Calculated properties

* Ru2Rh3Pt2 in #12: r2SCAN formation energy 0.0 eV atom⁻¹
* CrPt5P in #123, AFM, alternating (110) planes: PBEsol volume 15 A^3/atom
* AsS in #15: evGW0@r2SCAN calculated band-gap energy 2.5 eV; vs expt.: AsS (P21/c): band gap = 2.4 eV (single crystal, photoconductivity threshold)
* ErAu2In in #225: r2SCAN intraband plasma frequency 6.69 eV, root mean square (RMS) electron velocity on the Fermi surface 9.59 ×10⁵ m/s, ρλ 11.2 ×10⁻¹⁶ Ω m²
* CaCuCrSe3 in #11: r2SCAN zz component of the Ca electric-field-gradient tensor in its principal axis system 1.09 ×10²¹ V/m², EFG asymmetry (Ca) 0.08, Ca NQCC (absolute value) 1.07 MHz, highest Ca NQR frequency 0.230 MHz, zz component of the Cu electric-field-gradient tensor in its principal axis system -1.01 ×10²¹ V/m², EFG asymmetry (Cu) 0.83
* Ti6CoAl2 in #189: r2SCAN 3d-projected electron count per Ti site in the occupied bands 2.9, centre of gravity of the occupied Ti 3d states with respect to the Fermi energy -1.25 eV, 3d-projected electron count per Co site in the occupied bands 7.9, centre of gravity of the occupied Co 3d states with respect to the Fermi energy -2.27 eV, 3p-projected electron count per Al site in the occupied bands 2.6, centre of gravity of the occupied Al 3p states with respect to the Fermi energy -2.21 eV
* FeCo6Pt in #12: r2SCAN 11 component of the elastic stiffness tensor in Voigt notation 304 GPa, 12 component of the elastic stiffness tensor in Voigt notation 176 GPa, 13 component of the elastic stiffness tensor in Voigt notation 124 GPa, 22 component of the elastic stiffness tensor in Voigt notation 251 GPa, 23 component of the elastic stiffness tensor in Voigt notation 182 GPa, 33 component of the elastic stiffness tensor in Voigt notation 308 GPa
* CdAl4As2P2S in #6, (001) in-plane biaxial strain of +1.5%: r2SCAN strain-induced change in total energy 4.957 meV atom⁻¹, average in-plane stress (tensile positive) 2.389 GPa
* HfZrO4 in #7, Mg–La defect pair (Mg_Hf–La_Zr), ordered mixed crystal: PBE0 (remark: the host may rearrange around La_Zr–Mg_Hf(-1)) (3−/−) defect level above the top of the valence band 2.04 eV
* MnSn2SbSe5 in #36: r2SCAN+rVV10 Sb NQCC (absolute value) 107 MHz, highest Sb NQR frequency 32.0 MHz
* Hg3Zn3Se2S2Te2 in Cm: r2SCAN formation energy -0.4 eV atom⁻¹
* Mn3F8 in Cc: r2SCAN+U+rVV10 band gap pressure coefficient 66.5 meV/GPa, calculated dE_g/d ln V -1.36 eV, calculated direct band gap deformation potential ∂E_g,dir/∂ln V -0.93 eV, fractional change in magnetic moment per fractional change in volume 0.00, incompressibility K 20.4 GPa
* MgPdAgAl in F-43m: r2SCAN modulus of rigidity (G) 44.1 GPa, Young's modulus 117 GPa, Poisson ratio 0.33, mass per unit volume 7.00 g cm⁻³, incompressibility K 114 GPa, elastic anisotropy (universal index) 1.5
* Y3Ir2Si4 in #12: r2SCAN 44 component of the elastic stiffness tensor in Voigt notation 51.4 GPa, 55 component of the elastic stiffness tensor in Voigt notation 81.7 GPa, 66 component of the elastic stiffness tensor in Voigt notation 52.4 GPa, 15 component of the elastic stiffness tensor in Voigt notation -27.0 GPa, 25 component of the elastic stiffness tensor in Voigt notation -17.4 GPa, 35 component of the elastic stiffness tensor in Voigt notation -41.7 GPa
* Mg4Co5Te3O18 in #15: r2SCAN+U valence-band separation E_v1 − E_v2 within the VBM spin channel 0.00 eV
* R-3 MgTiO3(01-12) on C2/c Nb2O5(100): r2SCAN+rVV10 with HSE06 band edges valence-band edge of the film above that of the substrate -0.466 eV, conduction-band edge of the film above that of the substrate 0.694 eV
* Ba4FeCoO6 in #12: r2SCAN total magnetic moment per atom 0.4 μB/atom
* Cu2ZnSiTe2Se2 in #5, hole transport: HSE06 + SOC (S²σ/τ)_max at room temperature subject to abs(S) ≥ 100 μV/K 6.3 ×10¹⁰ W/(m K² s), (S²σ/τ)_max at T = 600 K subject to abs(S) ≥ 100 μV/K 28 ×10¹⁰ W/(m K² s)
* Y6AlGaN2 in #225, under +2.25% shear between [110] and [001]: PET-OMat-S (machine-learned potential) lowest zone-center optical phonon frequency (negative if imaginary) 46.82 1/cm
* NaMo6Se8 in #1: r2SCANh calculated band-gap energy 0.0 eV
* CaAu0.25Cu0.75In2 in Cmcm, random alloy: r2SCAN avg. NN spacing (Ca–Au) 3.18 Å, avg. NN spacing (Ca–Cu) 3.17 Å, avg. NN spacing (Au–In) 2.84 Å, avg. NN spacing (Cu–In) 2.75 Å
* LiMnSb in #129: r2SCAN electron mass m* in the basal (ab) plane 0.81 m₀, electron effective mass along c 0.60 m₀
* Cd2HgZnS4 in R3m: HLE17 CBM effective mass 0.18 m₀
* HoErAg2Se4 in #35: r2SCAN hole effective mass along c 0.57 m₀, m*_h,a 0.58 m₀, b-axis hole effective mass 0.58 m₀
* α-MgSO4, temperature: 300, mass of: Mg, mass: 58.7: Boltzmann equation in r2SCAN+U+rVV10, with Mg's mass set to 58.7 κ_L along the highest-κ_L direction with one element's mass modified (BTE, r²SCAN+U, 300 K) 10.50 W/m-K, lattice thermal conductivity along the least conductive direction at room temperature (BTE, r2SCAN+U, atomic mass of one element modified) 6.76 W/m-K, lattice thermal conductivity anisotropy ratio κ_max/κ_min at room temperature (BTE, r2SCAN+U, one element's mass changed) 1.55, isotopically pure κ_lat at room temperature (orientational average, phonon BTE, r²SCAN+U, mass substitution on one element) 8.28 W/m-K, r2SCAN+U BTE mode-averaged phonon linewidth normalized by frequency at room temperature with mass substitution on one element 1.47 %, relative coherence contribution to the lattice thermal conductivity at room temperature (BTE, r2SCAN+U, mass of one element modified) 3.22 %
* Al2HfO5 in Cmcm, electrons: r2SCAN + SOC (PF/τ)_max (300 K) 15 ×10¹⁰ W/(m K² s), (PF/τ)_max (600 K) 29 ×10¹⁰ W/(m K² s), (PF/τ)_max (900 K) 40 ×10¹⁰ W/(m K² s)
* Hf3GeN2 in #194: r2SCAN ħω_p (intraband, unscreened) 4.46 eV, minimum Drude plasma frequency over polarization directions 4.32 eV, lowest-energy plasmon 19.01 eV, −ε′/ε″ (633 nm) 0.45, α_s (opaque sample) 34 %, luminous transmittance of a 10 nm thick film 16 %
* Hf3ZrCN3 in #47: LDA mean density of states in a window of roughly ±0.2 eV centred on E_F 0.287 states/eV per atom
* Mn2TeSe2 in Immm: r2SCAN (remark: metallic, and in good metals electrons carry most of the heat) bulk-to-shear modulus ratio 2.04, compressional wave velocity 3.56 km/s, transverse speed of sound 1.94 km/s, average speed of sound 2.16 km/s, Θ_D 224 K, minimal lattice thermal conductivity (k_min) 0.50 W/m-K
* Sr5Pt2Ag in #140: r2SCAN interstitial electron count per f.u. 0.05
* Ru3Al2Ge in #65: r2SCAN avg. Bader charge (Ru) -1.50 e, avg. Bader charge (Al) 2.09 e, avg. Bader charge (Ge) 0.32 e
* La2PdP2 in P63/mmc: r2SCAN product of resistivity and electron mean free path along the least favourable axis 170 ×10⁻¹⁶ Ω m²